## orthorhombic Ca2SiO4 in P212121, #19
HSE06 hybrid DFT results
calculated band gap: 6.17 eV

## rhombohedral SrRbCsS2O8 in R3m, #160
HSE06 hybrid DFT results
calculated band gap: 7.59 eV

## tetragonal Zn5Ag2Pt in I4/mmm, #139
r2SCAN meta-GGA results
calculated band gap: 0.00 eV

## ZrVSn in P4/nmm
optB86b-vdW results
calculated band gap: 0.00 eV

## cubic CuIrTiMg in F-43m, #216
HSE06 hybrid DFT results
calculated band gap: 0.00 eV

## Ag5SbSe4 in C2/m, on the lattice of Ag5SbTe4
r2SCAN meta-GGA results
calculated band gap: 0.00 eV

## triclinic InCuNa2F8 in P-1, #2
HSE06 hybrid DFT results
calculated band gap: 3.09 eV

## BaSbSe2F in P-1
r2SCAN+rVV10 results
calculated band gap: 1.42 eV

## monoclinic PuCd2Ag3O6 in C2/m, #12
HSE06 hybrid DFT results
calculated band gap: 2.05 eV

## Ba2Mg6ZnAl in R-3m
r2SCAN meta-GGA results
calculated band gap: 0.00 eV

## cubic Cr4MnCaSe8 in F-43m, #216
r2SCAN meta-GGA results
calculated band gap: 0.92 eV

## hexagonal Ta7InO19 in P-6c2, #188
DD-r2SCANH with spin-orbit coupling results
calculated band gap: 4.22 eV

## orthorhombic MgCeN2 in Pnma, #62
r2SCAN meta-GGA results
calculated band gap: 1.03 eV

## tetragonal Cr2NbZrGe2 in P4mm, #99
DFT (PBEsol) results
calculated band gap: 0.00 eV

## orthorhombic ZnHf2N in Cmcm, #63
HSE06 hybrid DFT results
calculated band gap: 0.00 eV

## tetragonal LiRbSe in P4/nmm, #129, (100) face, 20.5 Å slab
HSE06 hybrid DFT results
calculated band gap: 3.01 eV

## monoclinic Ag2CO3, ε = +2% along [001], all other strain components zero
GW (G0W0 from HSE06) results
calculated band gap: 2.92 eV
measured: unstrained Ag2CO3 (monoclinic, P21/m): band gap = 2.36 eV (powder, UV-vis diffuse reflectance)

## trigonal Mn2CaRbI8 in P-3, #147
r2SCAN+U+rVV10 results
calculated band gap: 0.00 eV

## tetragonal ZnK2Cl2F2 in I4/mmm, #139
HSE06 hybrid DFT results
calculated band gap: 6.04 eV

## Nb3Ir in Pm-3n, -0.5% biaxial strain in the (001) plane
DFT (PBEsol) results
calculated band gap: 0.00 eV
measured: unstrained Nb3Ir (A15, Pm-3n): band gap = 0 eV (a metal, no gap)

## orthorhombic C6H14Cl4N4 in Pnnm, #58
HSE06 hybrid DFT results
calculated band gap: 4.96 eV

## rhombohedral ScLa5 in R32, #155
r2SCAN meta-GGA results
calculated band gap: 0.00 eV

## monoclinic ordered LaAl0.25Ga0.75 in Cm, #8
vdW-DF3-opt1 results
calculated band gap: 0.00 eV

## orthorhombic Sn3InTi12 in Pmmm, #47
r2SCAN meta-GGA results
calculated band gap: 0.00 eV